Calculations on CaNiRuO6 (space group C2) (at 600 K) with r2SCAN+U yield a κ$_{ph}$ of 2.6 W/(m K), a κ$_{lat}$ without phonon-isotope scattering of 2.6 W/(m K), a lattice thermal conductivity κ$_{L}$ for 100 nm grains of 2.3 W/(m K), a lattice thermal diffusivity of 0.81 mm²/s, an isochoric heat capacity per unit volume of 3.20 MJ/(m³ K) and a heat-capacity-weighted phonon–phonon linewidth in per cent of frequency of 4.6.

With r2SCAN+U+rVV10, we obtain for CsTi2Cl7 (space group P21/m) (at 600 K) a lattice thermal conductivity (κ$_{l}$) along [100] of 0.29 W/(m K), a lattice thermal conductivity κ$_{l}$ in the b direction of 0.79 W/(m K) and a κ$_{L}$ along c of 0.37 W/(m K).

Calculations on KNd(SO4)2 (space group P-1) (at 300 K) with r2SCAN yield a κ$_{ph}$ of 0.97 W/(m K), a κ$_{lat}$ without phonon-isotope scattering of 0.98 W/(m K), a lattice thermal conductivity κ$_{L}$ for 100 nm grains of 0.89 W/(m K), a lattice thermal diffusivity of 0.47 mm²/s, an isochoric heat capacity per unit volume of 2.09 MJ/(m³ K) and a heat-capacity-weighted phonon–phonon linewidth in per cent of frequency of 5.2.

With r2SCAN+rVV10, we obtain for ThHTeI (space group R3m) (at 600 K) a lattice thermal conductivity (κ$_{l}$) along [100] of 4.3 W/(m K), a lattice thermal conductivity κ$_{l}$ in the b direction of 4.3 W/(m K) and a κ$_{L}$ along c of 0.74 W/(m K).

Calculations on SrMnIrO6 (space group P312) (at 600 K) with r2SCAN+U yield a lattice thermal conductivity (κ$_{l}$) along [100] of 4.1 W/(m K), a lattice thermal conductivity κ$_{l}$ in the b direction of 4.1 W/(m K) and a κ$_{L}$ along c of 2.1 W/(m K).

Calculations on GdY$_{7}$O$_{12}$ (space group I2$_{1}$2$_{1}$2$_{1}$) (at 300 K) with r2SCAN yield a κ$_{ph}$ of 11 W/(m K), a κ$_{lat}$ without phonon-isotope scattering of 11 W/(m K), a lattice thermal conductivity κ$_{L}$ for 100 nm grains of 5.0 W/(m K), a lattice thermal diffusivity of 4.7 mm²/s, an isochoric heat capacity per unit volume of 2.24 MJ/(m³ K) and a heat-capacity-weighted phonon–phonon linewidth in per cent of frequency of 1.3.

Calculations on BaLaAgTe2Se (space group Cmcm) (at 300 K) with r2SCAN+rVV10 yield a κ$_{ph}$ of 1.7 W/(m K), a κ$_{lat}$ without phonon-isotope scattering of 1.7 W/(m K), a lattice thermal conductivity κ$_{L}$ for 100 nm grains of 1.2 W/(m K), a lattice thermal diffusivity of 1.4 mm²/s, an isochoric heat capacity per unit volume of 1.27 MJ/(m³ K) and a heat-capacity-weighted phonon–phonon linewidth in per cent of frequency of 2.3.

With r2SCAN, we obtain for AgP$_{2}$ (space group P2$_{1}$/c) (at 300 K) a κ$_{ph}$ of 1.2 W/(m K), a κ$_{lat}$ without phonon-isotope scattering of 1.2 W/(m K), a lattice thermal conductivity κ$_{L}$ for 100 nm grains of 0.97 W/(m K), a lattice thermal diffusivity of 0.63 mm²/s, an isochoric heat capacity per unit volume of 1.92 MJ/(m³ K) and a heat-capacity-weighted phonon–phonon linewidth in per cent of frequency of 3.2. Experiment gives it a thermal conductivity of 1.2 W/(m K) (polycrystal, 295 K, less the electrons' part, lattice part of the measured thermal conductivity).

With r2SCAN+rVV10, we obtain for Rh$_{2}$Te$_{2}$IBr (space group Cm) (at 300 K) a κ$_{ph}$ of 6.5 W/(m K), a κ$_{lat}$ without phonon-isotope scattering of 6.6 W/(m K), a lattice thermal conductivity κ$_{L}$ for 100 nm grains of 4.3 W/(m K), a lattice thermal diffusivity of 4.4 mm²/s, an isochoric heat capacity per unit volume of 1.50 MJ/(m³ K) and a heat-capacity-weighted phonon–phonon linewidth in per cent of frequency of 1.1.

Calculations on BaSrGaGeN (space group P2$_{1}$/m) (at 600 K) with r2SCAN+rVV10 yield a κ$_{ph}$ of 1.6 W/(m K), a κ$_{lat}$ without phonon-isotope scattering of 1.6 W/(m K), a lattice thermal conductivity κ$_{L}$ for 100 nm grains of 1.3 W/(m K), a lattice thermal diffusivity of 0.96 mm²/s, an isochoric heat capacity per unit volume of 1.64 MJ/(m³ K) and a heat-capacity-weighted phonon–phonon linewidth in per cent of frequency of 4.7.

Calculations on YbOCl (space group R-3m) (at 300 K) with r2SCAN+rVV10 yield a κ$_{ph}$ of 13 W/(m K), a κ$_{lat}$ without phonon-isotope scattering of 13 W/(m K), a lattice thermal conductivity κ$_{L}$ for 100 nm grains of 7.9 W/(m K), a lattice thermal diffusivity of 6.7 mm²/s, an isochoric heat capacity per unit volume of 1.96 MJ/(m³ K) and a heat-capacity-weighted phonon–phonon linewidth in per cent of frequency of 0.98.

With r2SCAN+rVV10, we obtain for MoSeS (space group P-6m2) (at 600 K) a κ$_{ph}$ of 23 W/(m K), a κ$_{lat}$ without phonon-isotope scattering of 25 W/(m K), a lattice thermal conductivity κ$_{L}$ for 100 nm grains of 13 W/(m K), a lattice thermal diffusivity of 11 mm²/s, an isochoric heat capacity per unit volume of 2.07 MJ/(m³ K) and a heat-capacity-weighted phonon–phonon linewidth in per cent of frequency of 0.57.

With r2SCAN+rVV10, we obtain for AgInGa4Te8 (space group C2) (at 600 K) a lattice thermal conductivity (κ$_{l}$) along [100] of 1.2 W/(m K), a lattice thermal conductivity κ$_{l}$ in the b direction of 1.2 W/(m K) and a κ$_{L}$ along c of 1.2 W/(m K).

With r2SCAN, we obtain for orthorhombic-I ZrO2 (space group Pbca) (at 600 K) a lattice thermal conductivity (κ$_{l}$) along [100] of 5.2 W/(m K), a lattice thermal conductivity κ$_{l}$ in the b direction of 4.7 W/(m K) and a κ$_{L}$ along c of 4.0 W/(m K).

Calculations on Ti$_{3}$Si (space group P4$_{2}$/n) (at 600 K) with r2SCAN (remark: metallic, and in good metals electrons carry most of the heat; the lattice part leaves out scattering by electrons, so may be too high) yield a lattice thermal conductivity (κ$_{l}$) along [100] of 3.9 W/(m K), a lattice thermal conductivity κ$_{l}$ in the b direction of 3.9 W/(m K) and a κ$_{L}$ along c of 5.1 W/(m K).

Calculations on GeSi64 (space group P-43m) (at 600 K) with r2SCAN (remark: metallic, and in good metals electrons carry most of the heat; the lattice part leaves out scattering by electrons, so may be too high) yield a κ$_{ph}$ of 6.1 W/(m K), a κ$_{lat}$ without phonon-isotope scattering of 6.1 W/(m K), a lattice thermal conductivity κ$_{L}$ for 100 nm grains of 5.2 W/(m K), a lattice thermal diffusivity of 3.1 mm²/s, an isochoric heat capacity per unit volume of 1.95 MJ/(m³ K) and a heat-capacity-weighted phonon–phonon linewidth in per cent of frequency of 1.7.